DFT results

compound, space group, case, method, remark, result, lab value
ThAsH, P4/nmm, -, DFT (PBE), -, crystal density 9.27 g/cm3; signed distance to the hull of all other phases (positive above) -9 meV atom⁻¹; atomisation energy per atom 4.82 eV atom⁻¹; DOS at the Fermi level 0.08 per eV per atom, -
zinc blende gallium(III) phosphide, -, (001)-plane biaxial strain: +1.2%, DFT (PBEsol), -, volume 20.3 A^3/atom, unstrained GaP (F-43m): volume = 20.24 Å³/atom (diffraction)
Na2AgSb, #63, -, DFT (r2SCAN), -, crystal density 4.36 g/cm3; signed distance to the hull of all other phases (positive above) -37 meV atom⁻¹, -
Mg3BPb, #221, -, DFT (PBEsol), -, crystal density 4.864 g/cm3; mean nearest-neighbour (NN) spacing 2.507 Å; lattice parameter a 4.631 Å; mean bond length between the Mg site and its 2 nearest neighbours 2.315 Å, -
InF3 (indium(III) fluoride), #167, temperature: 300, Boltzmann equation in r2SCAN, -, directionally averaged lattice thermal conductivity κL at 300 K from the r2SCAN phonon BTE 4.91 W m-1 K-1, -
rock-salt YSb, Fm-3m, -, DFT (PBE), doubtful: it includes the strain energy of another functional's geometry, formation enthalpy -1.16 eV atom⁻¹, "formation enthalpy = -249.3 kJ/mol (powder, high-temperature direct synthesis calorimetry)"
Hg2SSe, P3m1, "(11-20) surface, 4.3 Å film", PBE+D4, -, surface IP 5.65 eV, -
Lu3(BO3)(CO3)3, R3c, -, DFT (r2SCAN), -, magnetization M 0.00 μB/atom, -